[Boltzmann equation in r2SCAN] Lu3AlO6 (space group R-3): Wigner coherence term as a fraction of the total lattice thermal conductivity at 300 K (r2SCAN, Boltzmann transport) = 3.56 %, ratio of κ_L in the most conductive direction to that in the least conductive at 300 K (Boltzmann transport, r²SCAN) = 1.13, lattice thermal conductivity along the least conductive direction at 300 K (r2SCAN) = 10.6 W/(m·K), average relative linewidth ⟨Γ/ω⟩ at 300 K from the r2SCAN phonon Boltzmann equation = 1.49 %, average lattice thermal conductivity at 300 K from the Boltzmann transport equation with r2SCAN = 11.50 W/(m·K)
[Boltzmann equation in r2SCAN+rVV10] InSiTe3 (space group P-31m): Wigner coherence term as a fraction of the total lattice thermal conductivity at 300 K (r2SCAN, Boltzmann transport) = 5.27 %, ratio of κ_L in the most conductive direction to that in the least conductive at 300 K (Boltzmann transport, r²SCAN) = 2.78, vdW-corrected r2SCAN phonon thermal conductivity κ_ph in the direction of poorest heat conduction at 300 K = 0.89 W/(m·K), mean relative phonon linewidth at 300 K (dispersion-corrected r2SCAN) = 2.3 %, average lattice thermal conductivity at 300 K from the Boltzmann transport equation with r2SCAN = 1.95 W/(m·K); vs experimental value: InSiTe3 (P-3): thermal conductivity 0.75 W/(m K) (polycrystal, 95% dense, 295 K, laser flash)